First-principles data

Formula & Symmetry & Case & expt. & Functional & Result \\
\hline
orthorhombic Au2Cu3Pt & Cmmm & - & - & r2SCAN & Drude plasma frequency 6.55 eV; RMS Fermi velocity 9.05 ×10⁵ m/s; electrical resistivity times electron MFP 10.9 ×10⁻¹⁶ Ω m²; minimum unscreened plasma frequency 6.24 eV; largest principal plasma frequency 6.88 eV; figure of merit ρλ along the optimal transport axis 10.7 ×10⁻¹⁶ Ω m² \\
monoclinic Pb2CuAs2O8 & C2/m & - & - & r²SCAN+U & As-site Vzz -4.58 ×10²¹ V/m²; η of the EFG at As 0.73; magnitude of the As quadrupole coupling constant 34.5 MHz; maximum arsenic nuclear quadrupole resonance (NQR) frequency 18.7 MHz \\
Ga7AlS8 & P3m1 & - & - & MACE-MPA-0+D3(BJ) (machine-learned potential) & cell volume per atom 22.2 Å^3/atom \\
high-temperature GeSe2 & - & non-spin-polarized & GeSe2 (P21/c): band gap = 2.74 eV (at an unstated temperature) & r²SCAN+rVV10 & calculated bandgap 1.85 eV \\
tetragonal Ir5Sc3Si2 & P4/mbm & - & - & r2SCAN & Si-site Vzz -1.51 ×10²¹ V/m² \\
cubic AlPtBa & P213 & - & - & r2SCAN & shear elastic modulus 14 GPa; modulus of elasticity 39 GPa \\
tetragonal PmRbTe4 & P4/nbm & - & - & r²SCAN+rVV10 shifted to the HSE06 gap & long-wavelength limit of the optical refractive index n∞ 2.97; high-frequency dielectric constant ε∞ 8.79; RI at 589 nm 4.01; long-wavelength birefringence 0.818; birefringence at 589 nm 1.884; absorption threshold for vertical transitions at α = 1 μm⁻¹ 1.90 eV \\
hexagonal Al2Ti & P63/mmc & (10-10)-oriented surface, slab thickness = 8.8 Å & - & BEEF-vdW & WF 4.26 eV \\